First-principles data

As measured, unstrained PbO (P4/nmm) has a smallest direct gap of 2.84 eV (300 K, optical absorption). α-PbO (P4/nmm, no. 129) (+2% uniaxial strain along [100], other dimensions held) was studied in rVV10, where its calculated direct gap Eg,dir equals 2.029 eV.

Within r2SCAN, Sn6Cu6Ca (Immm, no. 71) is found to have a CIE L* of 87, a CIE a* of -1, a CIE b* of 2 and a colour coordinate C* (CIELAB) of 2.

KAgCdSe2 (Cmme) was studied in r2SCAN+rVV10, where its electron DOS effective mass equals 0.29 mₑ, its effective conduction band density of states (300 K) equals 3.9e+18 cm⁻³, its energy separation to the next conduction band equals 0.73 eV, its effective mass (holes) equals 0.77 mₑ, its valence-band density-of-states effective mass equals 0.96 mₑ and its effective density of states in the valence band at 300 K equals 2.3e+19 cm⁻³.

Within r2SCAN+rVV10, C11H9F2N5OS (P-1, no. 2) is found to have a mean net atomic charge of C from Bader analysis of 0.44 e, a mean net atomic charge of H from Bader analysis of 0.23 e, a mean net atomic charge of O from Bader analysis of -1.21 e, a mean net atomic charge of N from Bader analysis of -0.88 e, a mean net atomic charge of S from Bader analysis of 0.04 e and a mean net atomic charge of F from Bader analysis of -0.69 e.

Sn2Th (Cmcm, no. 63) was studied in r2SCAN, where its NN Sn–Sn separation equals 2.98 Å and its dNN(Th–Sn) equals 3.24 Å.

FeMn2LaCa2O9 (P-3c1, no. 165) was studied in r2SCAN+U, where its total magnetic moment per atom equals 0.00 μB/atom.

Within HSE06, BiAgOTe (P4/nmm, no. 129) is found to have a calculated Eg^dir of 0.96 eV, a density ρ of 9.07 g cm⁻³ and a decomposition energy (negative if stable) of 23 meV/atom.

Ga2GePo (I-42d, no. 122) was studied in r2SCAN+rVV10, where its Ga 4s PDOS per atom integrated over occupied states equals 1.2, its centre of gravity of the occupied Ga 4s states with respect to the Fermi energy equals -6.63 eV, its Ga 4p PDOS per atom integrated over occupied states equals 1.9, its centre of gravity of the occupied Ga 4p states with respect to the Fermi energy equals -3.84 eV, its Ge 4s PDOS per atom integrated over occupied states equals 1.2 and its centre of gravity of the occupied Ge 4s states with respect to the Fermi energy equals -8.89 eV.

The v_C[0] defect in orthorhombic V2C (C-rich) was studied in r2SCAN, where its defect formation energy equals 2.77 eV.

ScLaTe3 (Pnma, no. 62) was studied in r2SCAN+rVV10, where its electron mass parallel to the a-axis equals 0.93 mₑ, its electron effective mass along b equals 1.6 mₑ and its electron effective mass me* along the c direction equals 1.9 mₑ.

CdC10N2H8I2 (Cmmm, no. 65) was studied in r2SCAN+rVV10, where its EFG Vzz (I) equals -21.1 ×10²¹ V/m², its electric field gradient asymmetry η at the iodine nucleus equals 0.08, its absolute value of the nuclear quadrupole coupling constant of iodine equals 352 MHz and its max. NQR freq. (I) equals 105 MHz.

Within r2SCAN, Al5ScN5 (P3m1, no. 156) is found to have a total magnetic moment per atom of 0.00 μB/atom.

PtY8P3Te4 (R-3m, no. 166) was studied in r2SCAN+rVV10, where its mean net atomic charge of Y from Bader analysis equals 1.76 e, its mean net atomic charge of Pt from Bader analysis equals -2.35 e, its mean net atomic charge of P from Bader analysis equals -2.03 e and its mean net atomic charge of Te from Bader analysis equals -1.41 e.

Cu2Ni (P-3m1, no. 164) (+1.5% uniaxial strain along [11-20]) was studied in CHGNet 0.3.0 (machine-learned potential), where its lowest q = 0 optical phonon frequency ν_opt (minus sign if imaginary) equals 74.10 cm⁻¹.

Within r2SCAN, Ga2Au3Ag3 (Cmcm, no. 63) is found to have a reflectance at a wavelength of 450 nm of 64 %, a reflectance at a wavelength of 550 nm of 78 %, a reflectance at a wavelength of 633 nm of 81 % and a reflectance at a wavelength of 650 nm of 82 %.

linzhiite (FeSi2) was studied in PBEsol+DMFT, where its highest long-lived on-site d-electron moment in the paramagnetic (PM) phase equals 0.199 μ_B, its instantaneous d-shell moment (maximum over sites) equals 1.573 μ_B and its quasiparticle mass enhancement 1/Z equals 1.348.

CoAgF4 (P-1, no. 2) was studied in r2SCAN+U, where its electron DOS effective mass equals 21 mₑ, its effective conduction band density of states (300 K) equals 2.4e+21 cm⁻³, its energy difference from the first conduction band to the next with the same spin equals 0.00 eV, its effective mass (holes) equals 6.0 mₑ, its valence-band density-of-states effective mass equals 13 mₑ and its effective density of states in the valence band at 300 K equals 1.1e+21 cm⁻³.

ordered Hf0.5Ti0.5PdCuIn (P-4m2, no. 115) was studied in r2SCAN, where its absolute value of the nuclear quadrupole coupling constant of titanium equals 3.17 MHz, its max. NQR freq. (Ti) equals 0.679 MHz, its EFG Vzz (Pd) equals 0.04 ×10²¹ V/m², its electric field gradient asymmetry η at the palladium nucleus equals 0.81, its absolute value of the nuclear quadrupole coupling constant of palladium equals 0.682 MHz and its max. NQR freq. (Pd) equals 0.186 MHz.

Ga3Ag2Ca2 (C2/m, no. 12) was studied in r2SCAN, where its mean Bader basin volume V_Bader of Ca equals 14.7 Å³, its mean Bader basin volume V_Bader of Ag equals 25.1 Å³ and its mean Bader basin volume V_Bader of Ga equals 22.4 Å³.

In experiments on Ge (Fd-3m), the defect level above the valence band is 0.0104 eV (for B, 300 K, acceptor) and the defect level above the valence band is 0.0104 eV (for B, acceptor, Ge site). Within r2SCAN with HSE06 band edges, B on Ge's site in 4H-Ge (P63/mmc) (site 4e at 0 0 0.09) is found to have an acceptor ionization energy (0/-1) of 0.02 eV and a (0/-1) defect level below the bottom of the conduction band of 0.55 eV.

AgPd2Ba5 (I4/mcm, no. 140) was studied in r2SCAN, where its interband imaginary permittivity ε″ at 3 eV equals 6.8 and its interband imaginary permittivity ε″ at 5 eV equals 2.7.

YSi3 (I4/mmm, no. 139) was studied in r2SCAN, where its root-mean-square displacement of Y along one axis at 298 K equals 0.082 Å and its root-mean-square displacement of Si along one axis at 298 K equals 0.087 Å.

VLa3SrO8 (Cmcm, no. 63) was studied in r2SCAN, where its calculated Eg^dir equals 2.93 eV.

Ti4CrPd3 (P4/mmm) was studied in r2SCAN, where its EFG Vzz (Cr) equals 4.87 ×10²¹ V/m², its electric field gradient asymmetry η at the chromium nucleus equals 0.00, its absolute value of the nuclear quadrupole coupling constant of chromium equals 17.7 MHz and its max. NQR freq. (Cr) equals 8.83 MHz.

ZrU3Rb3S8 (R-3m, no. 166) was studied in r2SCAN+rVV10, where its energy above hull (E_hull) equals 18 meV/atom, its cohesive energy per atom equals 5.19 eV atom⁻¹, its density ρ equals 5.09 g cm⁻³ and its DFT+SOC formation energy equals -1.771 eV atom⁻¹.

Cu8GeS6 (Pmn2_1, no. 31) was studied in r2SCAN (remark: signs depend on the cell's orientation), where its d15 equals 7.7 pC/N, its d24 equals -6.5 pC/N, its d31 equals 20.2 pC/N, its d32 equals 1.0 pC/N and its d33 equals -33.9 pC/N.

Within r2SCAN, a neutral O vacancy in petedunnite (CaZnSi2O6) (C2/c) (site 8f at 0.14 0.25 0.68, O-rich) is found to have a defect formation energy of 5.74 eV.

Ba4Sb2O (I4mm) was studied in r2SCAN+rVV10, where its root-mean-square displacement of Ba along one axis at 0 K equals 0.043 Å, its root-mean-square displacement of Sb along one axis at 0 K equals 0.042 Å and its root-mean-square displacement of O along one axis at 0 K equals 0.069 Å.

Within r2SCAN, ZnAu2Pd (I4/mmm, no. 139) is found to have an EFG Vzz (Pd) of -6.14 ×10²¹ V/m², an electric field gradient asymmetry η at the palladium nucleus of 0.67, an absolute value of the nuclear quadrupole coupling constant of palladium of 97.9 MHz, a max. NQR freq. (Pd) of 27.4 MHz, an EFG Vzz (Zn) of -0.18 ×10²¹ V/m² and an electric field gradient asymmetry η at the zinc nucleus of 0.00.

Within r2SCAN, ZnSnPb5Se7 (R3m, no. 160) (+1% uniaxial strain along [0001]) is found to have a volume per atom of 28.0 A^3/atom.

SnRuLu (P4/nmm, no. 129) was studied in r2SCAN, where its ΔHf equals -0.60 eV atom⁻¹.

alunite (KAl3S2O14H6) was studied in r2SCAN, where its ratio of bulk modulus to shear modulus equals 1.23, its speed of longitudinal sound waves equals 6.88 km/s, its S-wave velocity VS equals 4.30 km/s, its Debye velocity equals 4.74 km/s, its TD equals 669 K and its glass limit of κ_lat equals 1.9 W/(m K).